Crystal & Space group & Case & Theory & Volume per atom [Å³ per atom] & lab value \\
\hline
OsIr7Al8 & Pm-3m & - & GGA-PBEsol & 13 & - \\
Hg2BeSeTe2 & Imm2 & at 3 GPa & r²SCAN & 27 & - \\
cubic perovskite CoCaH$_3$ & - & - & r²SCAN & 9 & - \\
Ga$_4$Co$_5$Ta & P4/mmm & - & r²SCAN & 12 & - \\
Bi$_2$Ge$_3$O$_9$ & P6$_3$/m & -2.4% (11-20) biaxial strain & PET-OMAD-S+D3(BJ) (machine-learned potential) & 14 & unstrained Bi2Ge3O9 (P63/m): volume = 14.86 Å³/atom (diffraction) \\
Ra(OH)Br·2H$_2$O & P4/nmm & - & r2SCAN+rVV10 & 13 & - \\
zinc blende magnesium selenide & F-43m & - & TM & 26 & - \\
Zn$_4$ScY & Immm & - & r²SCAN & 19 & - \\
CuAl$_2$P$_4$O$_{14}$ & P2$_1$/c & - & r²SCAN & 12 & - \\
BiZnKSb & I4/mmm & - & r²SCAN & 32 & - \\
CdPrKS$_3$ & R3m & - & r²SCAN & 27 & - \\
Al$_4$InRhSc & P4/mmm & - & LDA & 17 & - \\